DFT results

When ZnIn₂PbP₄ (I-42m) is calculated with G₀W₀@r²SCAN (with r²SCAN's spin-orbit coupling added), the calculated spin-orbit-corrected G0W0 minimum direct gap is 0.61 eV and the calculated E_g,dir − E_g (G0W0+SOC) is 0.00 eV.

Experimentally, unstrained SiO2 (amorphous, fused quartz) has a refractive index of 1.46 (visible). Experimentally, unstrained SiO2 (α-quartz, P3121) has an exciton binding energy of 0.6 eV (single crystal, approximate, absorption edge minus first exciton peak). When moganite (SiO2) (C2/c) (+1.6% biaxial strain in the (010) plane, other dimensions held) is calculated with HSE06+BSE, the binding energy E_b of the lowest-energy direct exciton is 1.159 eV and the refractive index at λ = 589 nm from the Bethe–Salpeter equation is 1.590.

When Mg₃MoPd₁₂ (P4/mmm) is calculated with DFT (r2SCAN), the mean imaginary dielectric constant ε₂ due to interband transitions at wavelengths of 800 to 2500 nm is 61.

We ran DFT (r2SCAN) on Gd₂YMg₃Rh₂Cu (Amm2) and found that its electron occupation of the 5d subshell per gadolinium atom is 2.3, its occupied Gd 5d band centre relative to E_F is -2.10 eV, its electron occupation of the 4f subshell per gadolinium atom is 7.0, its occupied Gd 4f band centre relative to E_F is -5.28 eV, its electron occupation of the 4d subshell per yttrium atom is 2.2 and its occupied Y 4d band centre relative to E_F is -2.03 eV.

We ran HSE06 + spin-orbit coupling on mobile holes (h⁺) in Sr₂ZnAsP (Cmc2₁) and found that its peak relaxation-time-normalized power factor at 300 K is 4.8 ×10¹⁰ W/(m K² s), its peak relaxation-time-normalized power factor at 600 K is 16 ×10¹⁰ W/(m K² s) and its peak relaxation-time-normalized power factor at 900 K is 29 ×10¹⁰ W/(m K² s).

We ran r²SCAN+rVV10 on amorphous Si66Mg34 oxide (remark: a learned potential made the glass) and found that its mean Born effective charge (BEC) on magnesium atoms is 2.03 e, its mean Born effective charge (BEC) on oxygen atoms is -1.65 e and its mean Born effective charge (BEC) on silicon atoms is 3.11 e.

We ran rMS-RPBEl on CaNiBN (P4/nmm) (remark: doubtful: it includes the strain energy of another functional's geometry) and found that its ΔE_f is -0.76 eV per atom.

When Rb₃Cd₂FeCl₉ (C2/m) is calculated with r²SCAN+U+rVV10, the VB1–VB2 splitting in the spin channel of the VBM is 0.34 eV.

We ran r²SCAN shifted to the HSE06 gap on K₄YAc₃O₈ (R-3m) and found that its photon energy hν at the 1 per micron onset of direct absorption is 4.82 eV, its calculated absorption edge offset above E_g is 0.38 eV, its photon energy hν at the 10 per micron onset of direct absorption is 5.38 eV, its α_dir(589 nm) is 0.00 per μm and its maximum theoretical PV efficiency for a 0.5-micrometer-thick absorber (direct absorption only) is 0.0 %.

We ran SCAN on Na₂₆Al₂P₆Te₇ (P-3) and found that its V/N is 27.1 Å³ per atom.

We ran HSE06 + spin-orbit coupling on CB electrons in Sn₅O₂(PO₄)₂ (P-1) and found that its Seebeck coefficient α for a doping density of 1e+18/cm³ at 600 K is -566 μV K⁻¹, its Seebeck coefficient α for a doping density of 1e+19/cm³ at 600 K is -368 μV K⁻¹, its Seebeck coefficient α for a doping density of 1e+20/cm³ at 600 K is -174 μV K⁻¹ and its Seebeck coefficient α for a doping density of 1e+21/cm³ at 600 K is -43 μV K⁻¹.

We ran DFT (r2SCAN) on Sr3NiCu2 (Cmcm) and found that its density is 4.54 g/cm³, its atomization energy per atom is 2.97 eV per atom and its total DOS at the Fermi energy is 0.47 per eV per atom.

In the lab, CrPt3 (Pm-3m) shows an ordered moment of 2.88 μB (for Cr, polarized neutron diffraction) and an ordered moment of 0.27 μB (Cu3Au (L1_2) type, for Pt, 298 K, antiparallel to Cr moment, neutron diffraction). When L12 CrPt₃ (Pm-3m) is calculated with r²SCAN+rVV10, the spin magnetic moment μ_S on the chromium atom is 3.04 μ_B and the spin magnetic moment μ_S on the platinum atom is 0.06 μ_B.

When CB electrons in AgCuCdSiTe₄ (I-4) is calculated with HSE06 + spin-orbit coupling, the largest ratio of power factor to scattering time at 300 K with a thermopower of at least 100 μV/K in magnitude is 4.4 ×10¹⁰ W/(m K² s).

We ran DFT (r2SCAN) on CaCuZnAl (R3m) and found that its ρ × λ (worst axis) is 25.3 ×10⁻¹⁶ Ω m².

When NbPd6Cu (Amm2) is calculated with DFT (PBEsol), the V/N is 14.4 Å³ per atom.

When Pd₈SnAs₂ (P-1) is calculated with DFT (r2SCAN), the bulk modulus is 157 GPa.

We ran WC on MgScNO (P4/mmm) (+2.4% strain along the [001] axis, no transverse cell relaxation) and found that its calculated electronic band gap is 0.81 eV.

When As-site W (W_As) in AuAsO₄ (C2/c) is calculated with r²SCAN with HSE06 band edges, the unpaired-spin count for q = +1 is 0.00, the unpaired-spin count for q = 0 is 1 and the unpaired-spin count for q = -1 is 0.00.

When tetragonal BaTiO₃(100) covered by Mg₂NF(001) is calculated with r²SCAN+rVV10 with HSE06 band edges, the E_v(Mg₂NF) - E_v(BaTiO₃) is 0.855 eV and the E_c(Mg₂NF) - E_c(BaTiO₃) is 1.24 eV.

We ran DFT (r2SCAN) on glassy germanium lead oxide (Ge₀.₆₁Pb₀.₃₉O₁.₆₁) (remark: a learned potential made the glass) and found that its static relative permittivity ε_r is 11.437.

We ran GFN1-xTB (tight binding) on Si₃C (Imm2) ((001) plane strained biaxially by -4.5%) and found that its lowest zone-centre optic mode frequency (negative when imaginary) is 55.32 1/cm.

In experiments on MgWO4 (P2/c), the refractive index is 2.2027 (at 633 nm, greatest principal value, prism coupler). We ran HSE06+BSE on huanzalaite (magnesium tungsten oxide) and found that its binding energy E_b of the lowest-energy direct exciton is 1.045 eV, its energy of the first bright exciton is 4.047 eV and its refractive index at λ = 589 nm from the Bethe–Salpeter equation is 2.208.

We ran r²SCAN+rVV10 on RbNa2GaP2 (Ibam) and found that its ΔE_f is -0.49 eV per atom.

We ran derived from diffusion Monte Carlo on cohesion (with LDA's fixed nodes) and from the RPA on formation and cohesion (on r²SCAN's orbitals) on CaAlO(BO₃) (Ccc2) and found that its RPA underestimation of the cohesive energy is 0.30 eV per atom.

We ran r²SCAN+U on KMoP₂O₇ (P2₁/c) and found that its Néel transition temperature is 5.3 K, its T_MF is 8.8 K, its θ_CW is -3.7 K, its magnon bandwidth is 2.0 meV, its speed of the fastest magnons is 0.70 km/s and its smallest spin wave velocity is 0.18 km/s.

We ran HSE12s on ZrRuNiIn(110) (F-43m) (9.0 Å thick film) and found that its work function φ is 4.07 eV.

We ran DFT (r2SCAN) on Ta₄AuC₂S (P-6m2) and found that its ΔE_f is -0.66 eV per atom.

When PdAs2 (C2/c) is calculated with PET-OMAD-S (machine-learned potential), the bulk modulus is 80 GPa.

When Mg₆MnVO₈ (P4/mmm) (at T = 600 K) is calculated with r²SCAN+U, the median heat-carrier MFP is 46 nm, the median speed of heat-carrying phonons is 5.3 km/s and the median lifetime of the phonons responsible for heat conduction is 9.9 ps.

When Li₃La₂NpS₆ (C2/m) is calculated with r²SCAN shifted to the HSE06 gap, the calculated absorption edge offset above E_g is 0.13 eV, the photon energy hν at the 10 per micron onset of direct absorption is 2.63 eV, the α_dir(589 nm) is 1.2 per μm and the maximum theoretical PV efficiency for a 0.5-micrometer-thick absorber (direct absorption only) is 19.6 %.

We ran PET-OMat-S+D3(BJ) (machine-learned potential) on InSbSe₃ (Cmc2₁) and found that its lowest zone-centre optic mode frequency (negative when imaginary) is 37.96 1/cm.